Simulation summary

crystal & space group & case & method & result & experiment \\
\hline
alpha-La$_{2}$WO$_{6}$ & - & -2.25% biaxial strain in the (001) plane, other dimensions held & r2SCAN+rVV10 & computed direct gap E$_{g}$,dir 3.257 eV & - \\
MgYGaO4 & Imma & on the lattice of MgScGaO4 & HISS & computed direct gap E$_{g}$,dir 5.974 eV & - \\
8H-ZnS & P63mc & - & TM & computed direct gap E$_{g}$,dir 2.283 eV & band gap 3.83 eV (8H) \\
Mg$_{3}$ZnO$_{4}$ & Pm$\bar{3}$m, cubic & - & DFT-HSE06 & computed direct gap E$_{g}$,dir 5.301 eV & - \\
Cs2K2OI2 & I4/mmm & - & DFT-HSE06 & computed direct gap E$_{g}$,dir 2.632 eV & - \\
Al3BN4 & R3m & - & DFT-r2SCAN & computed direct gap E$_{g}$,dir 4.411 eV & - \\
W$_{2}$CrSe$_{4}$Te$_{2}$ & P3m1, trigonal & at 2 GPa & evGW0@r2SCAN & computed direct gap E$_{g}$,dir 0.804 eV & - \\
SnInPSe & P3m1 & - & HSE06+D3(BJ) & computed direct gap E$_{g}$,dir 0.721 eV & - \\
Nb$_{4}$Ir$_{4}$Ga$_{2}$BiSb & I$\bar{4}$, tetragonal & +2.25% shear strain between [110] and [001] & r2SCANh+SOC & computed direct gap E$_{g}$,dir 1.135 eV & - \\
BaBe2N2 & I4/mcm & (101) surface, 4.7 Å film & DFT-HSE06 & computed direct gap E$_{g}$,dir 2.542 eV & - \\
Fr$_{4}$NaAg$_{3}$S$_{4}$ & C2/m, monoclinic & at 2 GPa & HSEsol & computed direct gap E$_{g}$,dir 2.883 eV & - \\
In2Al2B3N7 & Imm2 & - & DFT-HSE06 & computed direct gap E$_{g}$,dir 2.861 eV & - \\
Ba2TlPCl2 & P-6m2 & - & GW (G₀W₀@PBE) & computed direct gap E$_{g}$,dir 1.443 eV & - \\
MgCdHg2Te4 & R3m & (11-20) surface, 6.9 Å film & DFT-r2SCAN & computed direct gap E$_{g}$,dir 1.536 eV & - \\
GaAs & P4$_{2}$/mnm, tetragonal & +1.2% biaxial strain in the (001) plane & GW (G₀W₀@HSE06) & computed direct gap E$_{g}$,dir 1.593 eV & unstrained GaAs (zincblende, F-43m): band gap 1.4 eV \\
Mg$_{2}$LaNbO$_{6}$ & R3, rhombohedral & - & DFT-HSE06 & computed direct gap E$_{g}$,dir 5.274 eV & - \\
SnZnSe$_{2}$ & R3m, rhombohedral & on the lattice of SnZnS2 & DFT-HSE06 & computed direct gap E$_{g}$,dir 1.084 eV & - \\
RbSeO4F & P-1 & on the lattice of RbSO4F & M08-SO & computed direct gap E$_{g}$,dir 9.103 eV & - \\
(010)-oriented Hg$_{2}$Zn$_{3}$Te$_{5}$ surface & Cm, monoclinic & 8.8 Å film & DFT-HSE06 & computed direct gap E$_{g}$,dir 1.955 eV & - \\
Te & P3$_{1}$21, trigonal & +2.4% uniaxial strain along [0001] & MS2 & computed direct gap E$_{g}$,dir 0.401 eV & unstrained Te (hexagonal, P3121): band gap 0.32 eV (electrical conductivity) \\
Rb$_{2}$HOBr & P2$_{1}$/m, monoclinic & +0.5% uniaxial strain along [001] & rev-vdW-DF2 & computed direct gap E$_{g}$,dir 3.340 eV & - \\
Hg3Zn4Se7 & I-4m2 & - & r2SCANh+SOC & computed direct gap E$_{g}$,dir 0.939 eV & - \\
PbS$_{2}$ & P6$_{3}$mc, hexagonal & - & GW (G₀W₀@HSE06) & computed direct gap E$_{g}$,dir 0.798 eV & - \\
Ba2BiTaO6 & R-3 & at 10 GPa & DSH & computed direct gap E$_{g}$,dir 4.091 eV & Ba2BiTaO6 (R-3): band gap 3.2 eV (film, 40 nm, optical absorption) \\
YClBr$_{2}$ & C2/m, monoclinic & +0.75% biaxial strain in the (001) plane & HSE06+D3 & computed direct gap E$_{g}$,dir 5.355 eV; strain energy 0.358 meV per atom; average in-plane stress (tensile positive) 0.279 GPa & - \\
GaAl3As3Sb & P3m1 & - & MS2 & computed direct gap E$_{g}$,dir 0.586 eV & - \\
IrAlF$_{6}$ & R$\bar{3}$, rhombohedral & - & DSH & computed direct gap E$_{g}$,dir 7.527 eV & - \\
AlB$_{3}$N$_{4}$ & P$\bar{4}$3m, cubic & -1.5% uniaxial strain along [110], other dimensions held & DD-RSH-CAM & computed direct gap E$_{g}$,dir 5.726 eV & - \\
Ga$_{2}$Te$_{2}$S$_{3}$ & C2/m, monoclinic & - & r2SCANh & computed direct gap E$_{g}$,dir 1.294 eV & - \\
Zn3S2Se & P63mc & at 2 GPa & evGW0@r2SCAN & computed direct gap E$_{g}$,dir 3.333 eV & - \\
MgO & - & +2% uniaxial strain along [001], other dimensions held & evGW0@r2SCAN & computed direct gap E$_{g}$,dir 7.907 eV & unstrained MgO (Fm-3m): band gap 7.6 eV \\
SrSbAsO$_{6}$ & P$\bar{3}$1m, trigonal & - & DFT-HSE06 & computed direct gap E$_{g}$,dir 4.734 eV & - \\